ZnIn2SeS3 (P21/m) / r²SCAN / mean atomic volume: 24.2 Å³/atom
LaThTaO6 (lanthanum thorium tantalum oxide) (#150) / r²SCAN / mean atomic volume: 14.7 Å³/atom
MgCNi3 (Pm-3m), at 3 GPa / GGA-PBEsol / mean atomic volume: 10.6 Å³/atom
fluorite-type AuGa2, P = 10 GPa / PBE+D3 / mean atomic volume: 17.3 Å³/atom; vs experiment: AuGa2 (Fm-3m) at ambient pressure: volume 18.57 Å³/atom (diffraction)
intermetallic Y3Pb (#221) / GGA-PBE / mean atomic volume: 29.3 Å³/atom
LaGaN2 (I-42d) / r2SCAN+rVV10 / mean atomic volume: 14.3 Å³/atom
Tl2PbSiTe4 (#121) / r2SCAN+rVV10 / mean atomic volume: 33.1 Å³/atom
alumotantite (AlTaO4) / r²SCAN / mean atomic volume: 10.0 Å³/atom; vs experiment: volume 10.06 Å³/atom (diffraction)
PtRu3 (Pmmm) / GGA-PBEsol / mean atomic volume: 13.7 Å³/atom
RbBaNiO3 (rubidium barium nickel oxide) (#64) / r2SCAN+U / mean atomic volume: 17.9 Å³/atom
TiNi2Pt (Fm-3m) / RPBE / mean atomic volume: 13.5 Å³/atom
intermetallic Ta3Ru2Ga (#123) / MACE-MPA-0 (machine-learned potential) / mean atomic volume: 16.4 Å³/atom
MgSiO3 (#167) / PBEsol+D3(BJ) / mean atomic volume: 10.2 Å³/atom; vs experiment: MgSiO3 (Pbca): volume 10.43 Å³/atom (diffraction)
Pb3TeSe2 (#164) / r2SCAN+rVV10 / mean atomic volume: 30.6 Å³/atom
ZrIn3 (I4/mmm) / GGA-PBE / mean atomic volume: 22.9 Å³/atom
Y2MgGeO6 (#146) / r²SCAN / mean atomic volume: 11.0 Å³/atom